β-Sr2SiO4 in P21/c, C on O's site, site 4e at 0.35 0.23 0.82 by r2SCAN with HSE06 band edges (remark: further charges may be stable) → no-phonon line energy for hole trapping by the defect in charge state -1 3.57 eV, Franck–Condon shift for hole capture at charge -1 1.03 eV, mean phonon energy ħω for hole capture at q = -1 63 meV, HR factor S, lower limit (h⁺ capture, charge state -1) 16.3, classical hole capture barrier (q = -1) 1.55 eV, peak emission energy Eem for hole capture at charge -1 (if radiative) 2.53 eV
tetragonal ditungsten boride (211) grown on hexagonal tungsten carbide (10-10) by r2SCAN+rVV10 → ideal work of separation 5.39 J/m^2, minimum interfacial distance 1.62 Å, work function difference (W2B minus WC) -0.537 eV
Te segregated at the SiO2/Si(110) interface on the Si site, graded interface model, impurity sheet density 1.59×10¹⁴ cm⁻² by r2SCAN (remark: another sort of site lies lower; energies inside the oxide are probably several eV too high; a lone dopant may differ; an idealized interface; this method failed its lab check) → ΔE vs. main interface site (Si site, Si interior) 0.99 eV, E(Si site, 5th atomic layer of Si) − E(main interface site) 1.02 eV, energy difference ΔE for Si-site substitution in the first Si atomic layer, measured from the main interface site 0.00 eV, substitutional impurity energy in the second atomic plane of silicon, referenced to the principal interface site 0.61 eV, relative defect energy of X_Si in the interface, referred to the main interface site 0.23 eV, relative defect energy of X_O in the interface, referred to the main interface site -1.59 eV
Fe2TiSi in Fm-3m, (110) surface by RPBE → RPBE E_ads(N2, molecular) -1.33 eV
hexagonal GaN by r2SCAN+rVV10 → E_f -0.71 eV atom⁻¹ [experimental value: formation enthalpy = -160 kJ/mol (298 K, thermochemical tables)]
rhombohedral Cs5H4F in #166 by PBEsol → minimum optical phonon frequency ω_min at the Γ point (imaginary modes negative) 25.75 cm^-1, ε∞ (isotropic average) 3.091, n∞ (orientational average) 1.758, refractive index difference ne − no -0.004
monoclinic InAl2NSb2 in #8 by MS-B86bl → E_f -0.18 eV atom⁻¹
rhombohedral Hf2AsSe2 in #166 by r2SCAN+rVV10 → elastic tensor component C11 148 GPa, elastic tensor component C12 35.9 GPa, elastic tensor component C13 17.8 GPa, elastic tensor component C33 56.6 GPa, elastic tensor component C44 16.1 GPa, elastic tensor component C14 -6.1 GPa
tetragonal CoIrAl2 in #123 by r2SCAN → 3d-projected electron count per Co site in the occupied bands 8.0, occupied Co 3d band centre relative to EF -2.00 eV, 5d-projected electron count per Ir site in the occupied bands 8.2, occupied Ir 5d band centre relative to EF -3.83 eV, 3p-projected electron count per Al site in the occupied bands 2.2, occupied Al 3p band centre relative to EF -4.80 eV
orthorhombic BaYAgTe2Se in #63, T = 300 K by r2SCAN+rVV10 → lattice thermal conductivity 1.8 W/m-K, κ_lat without phonon-isotope scattering 1.8 W/m-K, polycrystalline lattice thermal conductivity (100 nm grain size) 1.3 W/m-K, lattice thermal diffusivity 1.3 mm²/s, heat capacity at constant volume (Cv) 1.35 MJ/(m³ K), heat-capacity-weighted anharmonic phonon linewidth as a percentage of frequency 2.1
orthorhombic CoO2 (111) in #60 by r2SCAN → vacuum work function 6.58 eV
trigonal Mg4Sb2O9 in #165, F-for-O substitution, 12g site at (0.03, 0.35, 0.91) by r2SCAN with HSE06 band edges → emission bandwidth at room temperature for hole capture by a center of charge 0 0.79 eV
FePtNi10 in C2/m by MGGAC → density of states within about 0.4 eV of the Fermi energy 0.708 states/eV per atom, spin polarisation near the Fermi level -60.95 %, largest on-site spin moment 3.265 μB
hexagonal La3BeAlS7 in #173, Mg-for-Al substitution, growth conditions giving the lowest defect formation energy by r2SCAN with HSE06 band edges → ΔHf (EF = E_VBM + Eg/2) -0.63 eV
trigonal EuMg2Sb2 in #164 by r2SCAN+rVV10 shifted to the HSE06 gap → n∞ 2.92, clamped-ion dielectric permittivity ε(∞) 8.54, n at 589 nm 2.77, Δn (long-wavelength limit) 0.181, double refraction for 589 nm light 0.489, threshold energy for direct absorption of 1 per micrometer 1.75 eV
cubic CsLaTa2O6 in #225 by optB88-vdW → calculated bandgap 0.00 eV